- orthorhombic GaTh2Hf3N3 (Cmcm), (130) face: r2SCAN workfunction 3.06 eV
- CoPt2 (Cmcm): r2SCAN saturation magnetisation μ_0M_s 0.76 T, P(EF) -32 %
- monoclinic SrMg3SnN4 (Cm), neutral N vacancy (VN) (site 3 of 4), vs. pure elements, 27 atoms/cell: SevenNet-0 (machine-learned potential) formation energy E_f 2.74 eV
- tetragonal Sr3YMg4 (P4/mmm): r2SCAN modulus of hydrostatic compression 24.5 GPa
- tetragonal Ca2CoH5 (I4mm): r2SCAN calculated minimum direct band gap 0.48 eV
- RbUO3Cl (P21/m), +3% uniaxial strain along [100], other dimensions held: HSE06 calculated lowest direct band-gap energy E_dir 3.815 eV
- ScInTe3 (Cmc21): HSE06 + spin-orbit coupling intrinsic electrical conductivity in the a direction divided by the relaxation time at 600 K 0.0014 ×10¹⁸ per Ω m s, intrinsic electrical conductivity in the a direction divided by the relaxation time at 900 K 0.039 ×10¹⁸ per Ω m s, relaxation-time-normalized electrical conductivity of the undoped crystal parallel to the b axis at 600 K 0.00081 ×10¹⁸ per Ω m s, relaxation-time-normalized electrical conductivity of the undoped crystal parallel to the b axis at 900 K 0.020 ×10¹⁸ per Ω m s, intrinsic electrical conductivity in the c direction divided by the relaxation time at 600 K 0.0022 ×10¹⁸ per Ω m s, intrinsic electrical conductivity in the c direction divided by the relaxation time at 900 K 0.063 ×10¹⁸ per Ω m s
- tetragonal Ca2NiIr3Sn4 (P-4m2): r2SCAN total magnetic moment per atom 0.05 μ_B/atom
- orthorhombic BaFe2O4 (Cmc21): r2SCAN+U largest sphere-integrated spin magnetic moment 3.67 μB, min E(other magnetic orders) − min E(altermagnetic orders) -33 meV per magnetic atom [observed: ordered moment 3.74 μB (gamma, stuffed tridymite, orthorhombic Cmc2_1, for Fe, 300 K, neutron powder diffraction)]
- tetragonal Hf3GeO8 (I-42m): SCAN0 calculated VBM–CBM gap 7.34 eV
- trigonal BaCa2MgSi2O8 (P-3): r2SCAN+U, scaled to measurement photoluminescence (PL) emission energy of divalent manganese from r2SCAN with a Hubbard U correction 1.87 eV
- cubic Pd3Ga7 (Im-3m): r2SCAN 4d-projected local density of states at the Fermi level per eV per palladium atom 0.085, 4s-projected local density of states at the Fermi level per eV per gallium atom 0.051, 4p-projected local density of states at the Fermi level per eV per gallium atom 0.19